First-principles data

BaLaAuTeS2 (Cmcm) by r2SCAN+rVV10 (remark: has imaginary modes; without LO-TO splitting) → top optical phonon 250 cm-1
CdAl4Sb4S (R3m), electrons by HSE06 + spin-orbit coupling → highest power factor over relaxation time (with a coefficient of at least 100 microvolt per K, 300 K) 1.7 ×10¹⁰ W/(m K² s), highest power factor over relaxation time (with a coefficient of at least 100 microvolt per K, 600 K) 4.3 ×10¹⁰ W/(m K² s)
MgIrCuAl (F-43m), Ni substituting for Ir, 1 in 8 by r2SCAN → substitution energy 0.92 eV
Lu2Fe2P2N (C2/m) by r2SCAN → density 8.49 g/cm³, energy above competing phases 209 meV/atom, cohesive energy 5.26 eV/atom, states at Fermi level 0.36 per eV per atom
Rb3LiPb4 (Cmcm) by r2SCAN → energy of formation -0.37 eV/atom
BiMnO3 (Pnma) by r2SCAN+U → net moment 0.80 μB/atom; vs observed: BiMnO3 (monoclinic distorted perovskite, C2/c): saturation moment per atom = 0.784 μB (magnetization)
C3H9AlCl3P (P21/m) by r2SCAN+rVV10 → mean Bader basin volume (Al) 4.9 Å³, mean Bader basin volume (C) 13.1 Å³, mean Bader basin volume (P) 13.8 Å³, mean Bader basin volume (H) 6.6 Å³, mean Bader basin volume (Cl) 34.8 Å³
LiNdP4O12 (C2/c) by r2SCAN → energy of formation -2.66 eV/atom
BaLaCoO4 (Cm) by r2SCAN → Curie Weiss temperature 607 K
Ca6NiN5 (P63/mcm) by r2SCAN → energy above hull 49 meV/atom, cohesive energy 4.27 eV/atom, density 3.05 g/cm³
Mn3Pt4Cu (Pmmm) by r2SCAN → energy of formation -0.64 eV/atom
Cs3LiU2S6 (C2/m) by HSE06 → calculated band gap 2.34 eV
Cu2ZnSnS4 (I-4), +1.2% biaxial strain in the (001) plane by PBEsol → volume 19.6 Å³/atom; vs observed: unstrained Cu2ZnSnS4 (I-4): volume = 20.02 Å³/atom (293 K, diffraction)
Cu2CdO4 (I41/a) by r2SCAN → mean longitudinal polar phonon 36 meV
Ta5Al3C (P63/mcm), (10-10) surface, ending in Al over Ta by r2SCAN → surface energy 2.35 J/m2
amorphous 88.5TiO2–4.2Bi2O3–7.3SiO2 (mol%) by r2SCAN+rVV10 (remark: a learned potential made the glass) → density 4.252 g/cm³, Young's modulus 108.886 GPa, mean coordination of the cations 5.493, mean bond length 1.962 Å, formation energy -3.137 eV/atom
Ta2W3Mo4 (P-3m1) by r2SCAN → bulk modulus 276 GPa
ErYO2(OH)2 (Pm) by r2SCAN shifted to the HSE06 gap (remark: 4f levels left out) → onset of direct absorption at 1 per μm 6.27 eV, calculated onset above band gap 0.53 eV, onset of direct absorption at 10 per μm 6.64 eV, direct absorption at 589 nm 0.00 per μm, efficiency of an ideal solar cell 0.5 μm thick by direct absorption 0.0 %
CrTiO3 (P1) by r2SCAN+U and HSE06 (remark: signs depend on the cell's orientation) → piezoelectric strain coefficient (d11) -3.0 pC/N, piezoelectric strain coefficient (d12) -0.9 pC/N, piezoelectric strain coefficient (d13) 2.1 pC/N, piezoelectric strain coefficient (d14) -6.1 pC/N, piezoelectric strain coefficient (d15) 0.4 pC/N, piezoelectric strain coefficient (d16) -0.4 pC/N
rhombohedral AgBiSe2 (R-3m) by r2SCAN → energy above hull 0.0 meV/atom, cohesive energy 2.87 eV/atom, density 7.93 g/cm³, formation energy with spin-orbit coupling -0.258 eV/atom; vs observed: AgBiSe2 (P-3m1): formation enthalpy = -94.1 kJ/mol (298 K, EMF); AgBiSe2 (room-temperature phase, hexagonal, P-3m1): density = 7.94 g/cm³ (298 K, X-ray)
chalcopyrite-type CuPN2, Bi substituting for P, 1 in 8 by HSE06 → calculated widest gap near the Fermi level 1.608 eV, calculated gap between filled and empty levels 1.608 eV
Sc4RuRh (P4/mmm) by r2SCAN → width of hyperbolic range 0.00 eV, mean interband ε2 from 800 to 2500 nm 35
GeSi11 (C222), neutral Si vacancy (site 3 of 5), 24-atom cell, Ge-rich by PBEsol → defect formation energy 3.31 eV
Y2Rh2Sb (Immm) by PET-OMat-S (machine-learned potential) → lowest optical phonon at the zone centre (negative if imaginary) 75.62 cm⁻¹
SrCa2InO (P4/mmm) by r2SCAN+rVV10 → colour CIELAB (L*) 64, colour CIELAB (a*) -4, colour CIELAB (b*) -5, colour CIELAB (C*) 6
Na2AgAuF8 (Fmmm) by PBEsol → volume 13.8 Å³/atom
alpha-EuB3O6 by PBEsol → lattice constant a 9.732 Å, lattice constant b 8.085 Å, lattice constant c 6.273 Å; vs observed: b = 8.033 Å (single crystal, single-crystal X-ray diffraction, on the paper's own axes)
FeSb2F12 (P-1) by r2SCAN+U+rVV10 → net moment 0.00 μB/atom
Co2B (Fddd), no spin by r2SCAN → lattice constant a 4.033 Å, lattice constant b 7.154 Å, lattice constant c 13.85 Å, density 8.555 g/cm³, mean distance to the nearest neighbour 2.076 Å; vs observed: Co2B (I4/mcm): density = 8100 kg/m³
W2O4(PO4) (P212121) by r2SCAN+rVV10 → density 5.82 g/cm³, energy above competing phases -3 meV/atom, cohesive energy 6.28 eV/atom, states at Fermi level 0.22 per eV per atom
cubic Laves phase ZrFe2 by MS-B86bl → calculated band gap 0.00 eV
Sr2La2Cu3FeO10 (Pbam) by r2SCAN+U → density 6.32 g/cm³, energy above competing phases 5 meV/atom, states at Fermi level 0.15 per eV per atom